rock salt YS / r2SCAN with the coupling to phonons / Sommerfeld coefficient γ in r2SCAN 3.63 mJ/(mol K²); vs observed: Sommerfeld coefficient 3 mJ/(mol K²) (single crystal, uncertainty 0.001, thermal relaxation calorimetry)
rock salt NbC (Fm-3m, cubic) / r2SCAN with the coupling to phonons / Sommerfeld coefficient γ in r2SCAN 3.30 mJ/(mol K²); vs observed: Sommerfeld coefficient 3 mJ/(mol K²) (from the normal state's heat capacity, on a pressed powder)
Ta2AlC MAX phase / r2SCAN with the coupling to phonons / Sommerfeld coefficient γ in r2SCAN 3.85 mJ/(mol K²); vs observed: Sommerfeld coefficient 7.08 mJ/(mol K²) (211 MAX phase, low-temperature heat capacity)
WRe (P4_2/mmc, tetragonal) / r2SCAN with the coupling to phonons / Sommerfeld coefficient γ in r2SCAN 10.90 mJ/(mol K²); vs observed: W0.50Re0.50 (alloy, D8b (sigma), P42/mnm): Sommerfeld coefficient 2.69 mJ/(mol K²) (low-temperature calorimetry)
alpha-Zr (P63/mmc) / r2SCAN with the coupling to phonons / Sommerfeld coefficient γ in r2SCAN 2.62 mJ/(mol K²); vs observed: Sommerfeld coefficient 2.77 mJ/(mol K²)